According to r2SCAN+U, FeScIn2O6 (R3, #146) has a bulk modulus of 185 GPa.
At the PBEsol level, ScCo2BSi (I4mm) shows a bulk modulus of 194 GPa.
According to HSE06, ZrPtPdMg (F-43m, #216) has a bulk modulus of 145 GPa.
According to PET-OMat-S (machine-learned potential), Li2TlGaTe4 (I-4) has a bulk modulus of 24 GPa.
According to BEEF-vdW, tetragonal MoSi2 has a bulk modulus of 207 GPa. Experiment gives it a bulk modulus of 191.8 GPa (tetragonal, sample density 5.991 g/cm3, about 96% dense).
At the r²SCAN level, RuPtAl2 (P4/mmm, #123) shows a bulk modulus of 221 GPa.
According to r2SCAN+rVV10, CsKVS3 (C2/m, #12) has a bulk modulus of 22 GPa.
According to r²SCAN, Li2AuSn (F-43m, #216) has a bulk modulus of 65 GPa.
At the r²SCAN level, Ti4O3N (Pm-3m, #221) shows a bulk modulus of 229 GPa.
According to r²SCAN, Ni2TiGa (P63/mmc) has a bulk modulus of 176 GPa.
According to r²SCAN, Ru2ZrSi (Fm-3m, #225) has a bulk modulus of 236 GPa.
According to PET-OMat-S (machine-learned potential), FePbTeO6 (P-31c, #163) (remark: doubtful: it relaxed to a cell whose proportions differ from the given one's by over 8%) has a bulk modulus of 91 GPa.
According to LDA, Zn2Si (Fm-3m, #225) has a bulk modulus of 90 GPa.
According to PBEsol, Sr2TiRuO6 (Fm-3m, #225) has a bulk modulus of 190 GPa.
At the r2SCAN+rVV10 level, As2Te3 (Pnn2) shows a bulk modulus of 19 GPa. As measured, As2Te3 (C2/m) has a bulk modulus of 24 GPa (powder, high-pressure X-ray diffraction).
According to r²SCAN, NiPt2 (P-3m1, #164) has a bulk modulus of 234 GPa.
According to r2SCAN, Reuss's bound at 300 K, diopside (CaMgSi2O6) (C2/c) has a bulk modulus of 105 GPa. In the lab, it shows a bulk modulus of 114.4 GPa (diopside, 298 K, isothermal).
At the r²SCAN level, HfRu2Cu (P4/mmm) shows a bulk modulus of 221 GPa.
According to r²SCAN, LaMg4Pd2 (P42/mnm, #136) has a bulk modulus of 62 GPa.
At the PBEsol level, BaPd (Cmcm, #63) shows a bulk modulus of 36 GPa.
According to r²SCAN, SrRu3O9 (P21/m, #11) has a bulk modulus of 126 GPa.
At the r²SCAN level, La6RhIr (P-31c, #163) shows a bulk modulus of 36 GPa.
At the r²SCAN level, Pd4Pt (R-3m, #166) shows a bulk modulus of 200 GPa.
At the r²SCAN level, YGaSi (I41md, #109) shows a bulk modulus of 94 GPa.